Computed values

[r2SCAN+U] F19Mn12O5 (P1): cell volume per atom = 12.1 A^3/atom
[r2SCAN+D3(BJ)] GaInSSe (R3m), -1.6% biaxial strain in the (0001) plane: cell volume per atom = 24.8 A^3/atom
[DFT-HSE06] Ca3YTe4 (Cmmm): cell volume per atom = 31.2 A^3/atom
[DFT-r2SCAN] Al4Ni3 (Ia-3d): cell volume per atom = 12.9 A^3/atom
[DFT-r2SCAN] CSnTi2 MAX phase (P63/mmc): cell volume per atom = 14.9 A^3/atom
[r2SCAN+rVV10+SOC] BaGa2In2Mg4Sr (Amm2): cell volume per atom = 26.6 A^3/atom
[r2SCAN+D3(BJ)] CdI2-type HfS2, +2.4% uniaxial strain along [1-100]: cell volume per atom = 22.5 A^3/atom
[r2SCAN+rVV10] C8H13NO6 (P21): cell volume per atom = 7.8 A^3/atom
[DFT-HSE06] NiRuY2Zn (Imm2), +1% biaxial strain in the (001) plane: cell volume per atom = 19.4 A^3/atom
[PET-OMat-S (machine-learned potential)] Co2Cr (Cm): cell volume per atom = 10.8 A^3/atom
[DFT (LDA)] GaNaSi (P4/nmm): cell volume per atom = 20.0 A^3/atom
[r2SCAN+rVV10] O11S2Sb2 (R32): cell volume per atom = 12.2 A^3/atom
[SevenNet-l3i5 (machine-learned potential)] SrO2 (Cmcm), -2% uniaxial strain along [100]: cell volume per atom = 17.5 A^3/atom [measured: unstrained SrO2 (I4/mmm): volume = 13.76 Å³/atom (diffraction)]
[DFT-r2SCAN] Pd2Sn4Sr (Pnma): cell volume per atom = 23.2 A^3/atom
[r2SCAN+rVV10] Cl5Hg2Pa (I4/mmm): cell volume per atom = 31.6 A^3/atom
[DFT-PBEsol] AlCu5 (P2/m): cell volume per atom = 11.8 A^3/atom
[SevenNet-0 (machine-learned potential)] AsLaPt (I41md), -1.5% biaxial strain in the (110) plane: cell volume per atom = 22.8 A^3/atom
[EAM (force field)] Fe3Ni2 (P-3m1): cell volume per atom = 13.4 A^3/atom
[r2SCAN+D3(BJ)] GaO2PS (P4mm): cell volume per atom = 13.4 A^3/atom
[r2SCAN+rVV10] ZnRh2SiS6 (P-31c): cell volume per atom = 17.2 A^3/atom
[DFT-r2SCAN] Sc5CuIn4 (P4/mmm): cell volume per atom = 21.3 A^3/atom
[DFT-r2SCAN] Bi3MnFe3ThO12 (R3): cell volume per atom = 12.6 A^3/atom
[rVV10] Hf2S2Se4Ti (P3m1): cell volume per atom = 23.7 A^3/atom
[DFT-PBEsol] Ti3Nb3W2Al4 (I4/mmm): cell volume per atom = 16.1 A^3/atom
[r2SCAN+rVV10] CrRhSe4 (C2/m): cell volume per atom = 19.8 A^3/atom
[PET-OMAD-S (machine-learned potential)] BaCuTe3Y (Cmcm): cell volume per atom = 30.0 A^3/atom [measured: volume = 30.44 Å³/atom (diffraction)]
[DFT-r2SCAN] CuMnSi4V10 (I-42m), at 10 GPa: cell volume per atom = 12.0 A^3/atom
[DFT-r2SCAN] LaPdZn11 (C2/m): cell volume per atom = 15.8 A^3/atom
[DFT-HSE06] PtSbTm (F-43m): cell volume per atom = 23.4 A^3/atom
[PBE+D3] C15 Zn2Zr (Fd-3m): cell volume per atom = 16.1 A^3/atom [measured: volume = 16.86 Å³/atom (diffraction)]
[r2SCAN+D3(BJ)] InGaAlTe3 (Cm), +0.8% biaxial strain in the (001) plane: cell volume per atom = 33.0 A^3/atom
[DFT-r2SCAN] BIrLaRh2 (P4/mmm): cell volume per atom = 15.6 A^3/atom